First-principles data

r2SCAN+rVV10 run on bct In(101)/rhombohedral Pt₃Te₄(0001) interface finished: work of separation = 0.781 J/m^2, minimum interfacial distance = 3.04 Å, contact potential difference Φ(In) − Φ(Pt₃Te₄) = -0.780 eV
GAM run on TaCuAl [Imma] finished: average volume per atom = 15 A^3/atom
r2SCAN+rVV10 run on In4SeS5 [Pmmn] finished: energy above the convex hull = 69 meV per atom, atomization energy per atom = 3.55 eV per atom, mass per unit volume = 4.77 g/cc
LDA run on RbLiHgF₆ [P312, #149] finished: lowest zone-centre optic mode frequency (negative when imaginary) = 61.36 cm^-1
PBEsol run on ordered Hg₀.₂₅Cd₀.₇₅Se₀.₂₅Te₀.₇₅ [P3m1, #156] finished: B0 = 43 GPa
DD-r2SCANH with spin-orbit coupling run on SrBi₂O₆ [P-31m, #162] finished: theoretical VBM–CBM gap = 3.8 eV; vs experimental value: optical gap = 1.93 eV (diffuse reflectance)
PBEsol run on YTa3Al8 [R3m] finished: formation energy = -0.2 eV per atom
r2SCAN run on Pd₅Au₆ [Cmmm, #65] finished: ωp = 4.74 eV, rms Fermi velocity ⟨v_F²⟩^(1/2) = 5.13 ×10⁵ m/s, product of resistivity and mean free path = 13.3 ×10⁻¹⁶ Ω m², smallest intraband plasma frequency = 4.48 eV, largest principal value of ωp = 4.94 eV, resistivity–mean free path product along the best axis = 12.8 ×10⁻¹⁶ Ω m²
r2SCAN+U run on K2UF6 [P-62m] finished: elastic constant C11 = 79.4 GPa, elastic constant C12 = 38.9 GPa, elastic constant C13 = 26.1 GPa, elastic constant C33 = 137 GPa, elastic constant C44 = 18.9 GPa
r2SCAN+rVV10 run on non-crystalline germanium-arsenic-selenium-sulfur (50 at.% Ge, 17 at.% As, 24 at.% Se and 9 at.% S) (remark: a learned potential made the glass) finished: harmonic vibrational heat capacity per unit mass at 100 K = 0.230 J/(g K), harmonic vibrational heat capacity per unit mass at 150 K = 0.282 J/(g K), harmonic vibrational heat capacity per unit mass at 200 K = 0.309 J/(g K), harmonic vibrational heat capacity per unit mass at 250 K = 0.323 J/(g K), harmonic vibrational heat capacity per unit mass at 300 K = 0.331 J/(g K), harmonic vibrational heat capacity per unit mass at 400 K = 0.340 J/(g K)
MS2 run on cubic Laves phase cerium dialuminide finished: formation energy = -0.5 eV per atom; vs experimental value: formation enthalpy = -150 kJ/mol (at 300 K, by direct isoperibol calorimetry)
r2SCAN+rVV10 run on hexagonal CrSb(0001)/rhombohedral UO₂F₂(0001) interface (remark: this method failed a lab check: work of separation) finished: work of separation = 1.74 J/m^2
LDA run on ordered AlP₀.₅As₀.₅ [Pmc2₁, #26] finished: theoretical minimum direct energy gap = 1.673 eV
r2SCAN run on Ti₅MoIr₆ [Immm, #71] finished: ωp = 3.62 eV, rms Fermi velocity ⟨v_F²⟩^(1/2) = 4.27 ×10⁵ m/s, product of resistivity and mean free path = 17.4 ×10⁻¹⁶ Ω m², smallest intraband plasma frequency = 3.13 eV, largest principal value of ωp = 3.87 eV, resistivity–mean free path product along the best axis = 14.0 ×10⁻¹⁶ Ω m²
r2SCAN+SOC run on KSO₂Cl [P2₁, #4] finished: valence-band spin splitting = 8 meV, conduction-band spin splitting = 2 meV
r2SCAN+U run on Bi25MnO40 [C2] finished: energy above the convex hull = 13 meV per atom, mass per unit volume = 9.02 g/cc, formation energy with SOC = -1.216 eV per atom
r2SCAN run on ScCo₂Sn [P6₃/mmc, #194] finished: average volume per atom = 16 A^3/atom; vs experimental value: ScCo2Sn (Fm-3m): volume = 14.81 Å³/atom (diffraction)
HSE06 run on HgAs₂ [P-3m1, #164] finished: theoretical lowest direct bandgap = 1.31 eV, theoretical Eg (with SOC) = 0.27 eV, theoretical min. direct gap (incl. SOC) = 1.25 eV
r2SCAN+SOC run on RbTlCu₂Cl₄ [I222, #23] finished: valence-band spin splitting = 0.00 meV, conduction-band spin splitting = 310 meV, conduction-band spin-splitting constant α = 1.3 eV Å
the study of adsorption in BEEF-vdW (on RPBE's structures) run on CaMgAl₃(112) [I-4m2, #119], slab: large finished: BEEF-vdW ensemble uncertainty in the O adsorption energy = 0.51 eV
r2SCAN+rVV10 run on CuSnP [Pnma, #62] finished: mass per unit volume = 6.16 g/cc, E_hull (compound itself excluded from the hull) = 56 meV per atom, atomization energy per atom = 3.76 eV per atom, Fermi-level density of states = 0.04 per eV per atom
r2SCAN run on InTa₂S₆ [P-3m1, #164] finished: Im ε_inter at ħω = 3 eV = 8.5, Im ε_inter at ħω = 5 eV = 5.3
PBEsol+SOC run on ditantalum silicide (Ta₂Si) [I4/mcm, #140] finished: Tc with μ* = 0.10 = 0.00 K, Tc with μ* = 0.16 = 0.00 K
r2SCAN run on Rb2LiLa(BO3)2 [P21/c] finished: 2p-projected electron count per B site in the occupied bands = 1.1, occupied B 2p band center relative to the valence band maximum = -3.75 eV, 2p-projected electron count per O site in the occupied bands = 5.0, occupied O 2p band center relative to the valence band maximum = -2.15 eV